Simulation summary

| Formula | Symmetry | Case | Functional | Remark | Result | experimental value |
|---|---|---|---|---|---|---|
| BiYO4 | P2/c | interstitial bismuth, atomic chemical potentials pinned by the products of host decomposition | r2SCAN with HSE06 band edges | further charges may be stable | formation energy with Fermi level at valence band top (charge +5) -3.08 eV; formation energy with Fermi level at valence band top (charge +4) -1.75 eV; formation energy with Fermi level at valence band top (charge +2) 1.58 eV; formation energy with Fermi level at valence band top (charge +1) 3.42 eV | - |
| MgBr2(0001)/LiF(100) junction | - | - | r2SCAN+rVV10 | - | work of separation 0.186 J/m²; shortest distance across 3.27 Å; interface dipole 0.0377 eV | - |
| Cs2K2Cd4AsP3 | Cm | - | DFT-PBEsol | - | volume 29.9 Å³ per atom | - |
| VAgF5 | C2/c | - | r2SCAN+U | - | Curie Weiss temperature -2.1 K | - |
| potassium silicide | P-43n | - | DFT-HSE06 | - | net moment 0.00 μB per atom | - |
| SiAs2Te4(0001) slab | R-3m | terminated by Te over As | r2SCAN+rVV10 | - | cleavage energy 23.0 meV/Å²; tensile surface stress averaged over directions 0.4 N/m | - |
| Pb2SeI2 | R-3m | - | r2SCAN+rVV10 | - | exfoliation energy 12.9 meV/Å²; exfoliation energy 44 meV/atom; layer ionisation energy 6.17 eV; layer electron affinity 4.28 eV | - |
| InTi2N | P63/mmc | ε = -2.4% along [1-100], all other strain components zero | DFT-r2SCAN | - | mean distance to the nearest neighbour 2.293 Å; shortest distance from In to its first shell of neighbours 2.953 Å; longest distance from In to its first shell of neighbours 3.073 Å | - |
| Ir2CoGa | P4/mmm | - | DFT-r2SCAN | not the ground state; doubtful | volume 13.5 Å³ per atom | - |
| TiMnSr2O5 | Ima2 | - | DFT-HSE06 | - | calculated band gap 1.91 eV | - |
| CrB(010)/GeS(100) junction | - | - | r2SCAN+rVV10 | this method failed a lab check: work of separation | work of separation 2.40 J/m² | - |
| Cu2Sc2Ba3O5S2 | I4/mmm | uniaxially strained by -1.5% along [001] | vdW-DF-C09 | - | calculated smallest direct gap 1.882 eV | unstrained Cu2Sc2Ba3O5S2 (I4/mmm): band gap 3.27 eV (powder, diffuse reflectance) |
| Co2Mg9Y6 | Pnnm | - | DFT-r2SCAN | - | states at the Fermi level per eV per atom of its element (Y 4d) 1.15; states at the Fermi level per eV per atom of its element (Co 3d) 0.53 | - |
| R-3m LiPb(11-20) on Fd-3m LaMg2(110) | - | - | r2SCAN+rVV10 | - | work of separation 1.65 J/m²; shortest distance across 2.97 Å; contact potential 0.737 eV | - |
| GeSiO4 | I-4 | - | rSCAN | - | energy of formation -2.39 eV per atom | - |
| MgBa2Te3 | Pnma | - | DFT-r2SCAN | - | density 4.97 g/cm³; energy above competing phases 6 meV/atom; cohesive energy 3.86 eV/atom | - |